With r2SCAN, we obtain for LaSc<sub>3</sub>Zn<sub>4</sub> (space group P4/mmm, tetragonal) a net magnetization of 0.07 μB per atom. With r2SCAN, we obtain for PrCoCH (space group P4<sub>2</sub>/mmc, tetragonal) (remark: 4f moments left out) a net magnetization of 0.00 μB per atom. With r2SCAN, we obtain for Ti<sub>2</sub>NbO<sub>6</sub> (space group P-31m, trigonal) a net magnetization of 0.11 μB per atom. With LC-ωPBE, we obtain for alpha-chromic oxide (remark: not the ground state) a net magnetization of 1.20 μB per atom. Calculations on NiPtSbO<sub>6</sub> (space group P4<sub>2</sub>nm, tetragonal) with r2SCAN+U yield a net magnetization of 0.33 μB per atom. Calculations on GdZrO4 (space group P-1) with r2SCAN (remark: the magnetic order is undecided) yield a net magnetization of 0.33 μB per atom. Calculations on ordered VBr<sub>1.5</sub>Cl<sub>0.5</sub> (space group C2/m, monoclinic) with r2SCAN+U+rVV10 yield a net magnetization of 0.00 μB per atom. With r2SCAN, we obtain for Ti<sub>4</sub>Nb<sub>4</sub>Zn (space group I4/mmm, tetragonal) a net magnetization of 0.00 μB per atom. Calculations on cerium monosilicide (space group Pnma, orthorhombic) with vdW-DF3-opt2 yield a net magnetization of 0.39 μB per atom. When it is measured, the saturation moment per atom is 0.875 μB (orthorhombic FeB-type, single crystal). Calculations on FeC<sub>2</sub>N<sub>2</sub>SeS (space group Cm, monoclinic) with HSE06 (remark: not the ground state) yield a net magnetization of 0.57 μB per atom. With PBEsol, we obtain for rock-salt lanthanum monoselenide (space group Fm-3m, cubic) a net magnetization of 0.00 μB per atom. Calculations on CuGaAl<sub>2</sub>O<sub>5</sub> (space group P2<sub>1</sub>/m, monoclinic) with r2SCAN yield a net magnetization of 0.00 μB per atom. With r2SCAN, we obtain for Ir<sub>3</sub>Zn<sub>2</sub>Si (space group Cmmm, orthorhombic) a net magnetization of 0.00 μB per atom. Calculations on VRh<sub>2</sub>Pt (space group Amm2, orthorhombic) with r2SCAN yield a net magnetization of 0.00 μB per atom. With r2SCAN, we obtain for Ca<sub>3</sub>RhBi<sub>3</sub> (space group Immm, orthorhombic) (remark: the magnetic order is undecided) a net magnetization of 0.08 μB per atom. With PBEsol+SOC, we obtain for Fe3Cu (space group P63/mmc) a net magnetization of 1.89 μB per atom. With r2SCAN+rVV10, we obtain for BaCoF<sub>4</sub> (space group Cmc2<sub>1</sub>, orthorhombic) (remark: in its own antiferromagnetic order) a net magnetization of 0.00 μB per atom. Calculations on Ti5NiGa4 (space group P4/mmm) with r2SCAN yield a net magnetization of 0.14 μB per atom. With r2SCAN, we obtain for niobium(II) oxide (space group Pm-3m, cubic) a net magnetization of 0.00 μB per atom. With r2SCAN, we obtain for BaMg<sub>2</sub> (space group P6<sub>3</sub>/mmc, hexagonal) a net magnetization of 0.00 μB per atom. Calculations on TiTa<sub>3</sub> (space group P4/mmm, tetragonal) with r2SCAN yield a net magnetization of 0.00 μB per atom. With r2SCAN+rVV10, we obtain for Be<sub>4</sub>Sb<sub>5</sub>I (space group I-4, tetragonal) a net magnetization of 0.00 μB per atom. Calculations on Na2Ag2US4 (space group C2/m) with r2SCAN yield a net magnetization of 0.22 μB per atom. With r2SCAN, we obtain for C14 Laves phase KAu2 (space group P63/mmc) a net magnetization of 0.00 μB per atom. With r2SCAN, we obtain for Ca<sub>4</sub>MgZn(AsO<sub>4</sub>)<sub>4</sub>·4H<sub>2</sub>O (space group P-1, triclinic) a net magnetization of 0.00 μB per atom. With r2SCAN, we obtain for Co<sub>5</sub>Pb (space group Cmmm, orthorhombic) (spins ferromagnetic) (remark: doubtful: it relaxed to a cell whose proportions differ from the given one's by over 8%) a net magnetization of 1.51 μB per atom. Calculations on FeRhNi<sub>4</sub> (space group Amm2, orthorhombic) with mBEEF yield a net magnetization of 1.14 μB per atom. With HSE06, we obtain for CoRuCu<sub>16</sub> (space group C2/m, monoclinic) a net magnetization of 0.18 μB per atom. Calculations on CaIn<sub>3</sub> (space group P6<sub>3</sub>/mmc, hexagonal) with r2SCAN+rVV10 yield a net magnetization of 0.00 μB per atom. With PBEsol, we obtain for Fe<sub>5</sub>PtPd<sub>3</sub>Ni (space group P4mm, tetragonal) (-1.5% biaxial strain in the (100) plane, other dimensions held) a net magnetization of 1.60 μB per atom. With PBEsol, we obtain for MnIr<sub>3</sub>Ga<sub>4</sub> (space group Im-3m, cubic) (remark: not the ground state) a net magnetization of 0.13 μB per atom. Calculations on cubic perovskite BaFeO<sub>3</sub> (+2.4% biaxial strain in the (111) plane) with r2SCAN-L yield a net magnetization of 0.75 μB per atom. Experimentally, unstrained BaFeO3 (cubic perovskite, Pm-3m) has a saturation moment per atom of 0.7 μB (powder, in a saturating field, magnetisation).